Simulation summary

## Ir<sub>2</sub>GaSn (P-6m2, #187)
PET-OMat-S (machine-learned potential) results
atomic volume: 18 A^3/atom

## MgMnP<sub>2</sub>O<sub>7</sub> (P2<sub>1</sub>/c, #14)
r2SCAN+U results
atomic volume: 11 A^3/atom

## WV<sub>2</sub>S<sub>5</sub>Te (Cm, #8)
rVV10 results
atomic volume: 20 A^3/atom

## MgZn<sub>2</sub>Se<sub>3</sub> (Cmc2<sub>1</sub>, #36)
HSEsol results
atomic volume: 24 A^3/atom

## ordered CdSn<sub>0.5</sub>Ge<sub>0.5</sub>P<sub>1.5</sub>As<sub>0.5</sub> (Pm, #6)
MACE-MPA-0 (machine-learned potential) results
atomic volume: 26 A^3/atom

## germanium(IV) selenide (P4<sub>1</sub>2<sub>1</sub>2, #92)
AM05 results
atomic volume: 28 A^3/atom

## Na<sub>4</sub>Sr<sub>2</sub>SiAs<sub>4</sub> (Cc, #9)
hybrid DFT (HSE06) results
atomic volume: 27 A^3/atom

## Ba<sub>2</sub>YTiO<sub>6</sub> (Fm-3m, #225)
DFT (r2SCAN) results
atomic volume: 15 A^3/atom

## Rb<sub>3</sub>Be<sub>2</sub>F<sub>8</sub> (R-3m, #166)
DFT (r2SCAN) results
atomic volume: 16 A^3/atom

## Cu<sub>2</sub>SiSe<sub>3</sub> (Imm2, #44), external pressure of 2 GPa
DFT (PBEsol) results
atomic volume: 20 A^3/atom

## CuAl (Cmcm, #63)
DFT (r2SCAN) results
atomic volume: 13 A^3/atom
experimental value: CuAl (C2/m): volume 14.03 Å³/atom (diffraction)

## Ca<sub>2</sub>Ag<sub>3</sub>Zn<sub>4</sub>Al (P-4m2, #115)
DFT (r2SCAN) results
atomic volume: 20 A^3/atom